Simulation summary

When InRb2CsI6 (#146) (lattice parameters set to CsRb2YI6 values) is calculated with DFT-PBEsol, the theoretical direct band gap is 1.993 eV. When BiCoS (#31) is calculated with DFT-HSE06 (remark: doubtful), the theoretical direct band gap is 0.538 eV. We ran DFT-HSE06 on TiPtO4 (I41md) and found that its theoretical direct band gap is 2.364 eV. When Ga5P3Sb2 (R3m) (+1% biaxial strain in the (11-20) plane) is calculated with HISS, the theoretical direct band gap is 0.504 eV, the strain energy per atom is 2.658 meV per atom and the mean in-plane stress (negative in compression) is 1.788 GPa. When CoBr3 (#12) is calculated with r2SCAN+rVV10 (remark: doubtful: two programs disagree under rev-vdW-DF2), the theoretical direct band gap is 1.395 eV. We ran DFT-r2SCAN on Al6P5As (#156) and found that its theoretical direct band gap is 2.614 eV. We ran HSE06+D3 on Sn2MgO3 (#12) ((001) plane strained biaxially by -3%) and found that its theoretical direct band gap is 2.505 eV, its directional harmonic mean hole mass ⟨1/mh*⟩⁻¹ is 0.845 m_0, its strain energy per atom is 17.05 meV per atom and its mean in-plane stress (negative in compression) is -5.584 GPa. When the (010) Al2GaInP2Sb2 surface (#8) (film 8.3 angstroms in thickness) is calculated with HSE06@PBE, the theoretical direct band gap is 1.645 eV. We ran DFT-HSE06 on ZnCdMg2Se4 (#115) and found that its theoretical direct band gap is 2.633 eV and its directional harmonic mean hole mass ⟨1/mh*⟩⁻¹ is 0.444 m_0. Measurements on Zn2SrP2 (P-3m1) find a smallest direct gap of 1.89 eV (powder, diffuse reflectance). We ran DFT-PBEsol on Zn2SrP2 (#164) and found that its theoretical direct band gap is 0.887 eV. Experimentally, unstrained BeO (P63mc) has a band gap of 10.5 eV (300 K, average over anisotropy). When BeO (P42/mnm) (+1% biaxial strain in the (100) plane) is calculated with DD-RSH-CAM, the theoretical direct band gap is 11.29 eV and the optical transition energy (median) is 18.59 eV. We ran DD-PBE0 on CaGeSeO6 (#149) and found that its theoretical direct band gap is 6.012 eV.